First-principles data

derived from diffusion Monte Carlo on cohesion (with LDA's fixed nodes, against r2SCAN+rVV10) predicts that ClO₂F (P1) has a lowering of the cohesive energy by diffusion Monte Carlo of 0.31 eV per atom.
HSE06+D3 predicts that ScOF (Pmmn) has a calculated least direct gap of 6.61 eV, a density of 3.85 g/cm³ and an energy above competing phases of 58 meV/atom.
r2SCAN+rVV10 predicts that NaBeP (P6₃/mmc) has a density of 2.06 g/cm³, an energy above competing phases of -112 meV/atom and a cohesive energy of 3.44 eV/atom.
PBEsol+DMFT at 600 K, paramagnetic gives BeCrCl₄ (P4₂/mcm) (double counting: following, kelvin: 600) a gap of the paramagnet by DMFT of 1.9 eV, a paramagnet's largest lasting local moment along one axis by DMFT of 4.0 μB and a largest instantaneous local moment along one axis by DMFT of 4.04 μB.
PBEsol gives K5Na3O4 (P-43m) a density of 2.407 g/cm³, a mean distance to the nearest neighbour of 2.622 Å, a lattice constant a of 6.097 Å, a mean distance from Na to its 4 nearest neighbours of 2.622 Å and a mean distance from K to its 4 nearest neighbours of 2.651 Å.
PBE+D3 gives c-BN a volume of 6 Å³/atom. Experiment gives BN (F-43m) a volume of 5.91 Å³/atom (diffraction).
PBEsol gives Au (+3% equibiaxial strain in (110)) an electron-phonon coupling constant λ of 0.199 and an electrons' mean free path at 300 K of 30.82 nm. As measured, unstrained Au (Fm-3m) has an electron–phonon coupling constant of 0.13 (femtosecond pump-probe reflectivity).
r2SCAN gives CrGeVAsO₈ (Imm2) a density of 5.49 g/cm³ and a cohesive energy of 5.14 eV/atom.
PBE+D3(BJ) gives a two-dimensional (2D) nanosheet of InS (P6₃/mmc) (3 ML) a cleavage energy of 0.3 J/m2.
HSE06 predicts that BaSc2OF6 (P4/mbm) has a calculated band gap of 5.7 eV.
r2SCAN+U predicts that La₂CrO₂Br₄ (P-1) has a largest atomic moment of 3.04 μB, a magnetisation of 0.00 T and a lead of parallel spins over the best other order of -3 meV per magnetic atom.
r2SCAN gives La₂V₃O₉ (P4/mmm) a largest atomic moment of 0.87 μB, a magnetisation of 0.05 T, a size of the spin polarisation at Fermi level of 20 % and a lead of parallel spins over the best other order of -5 meV per magnetic atom.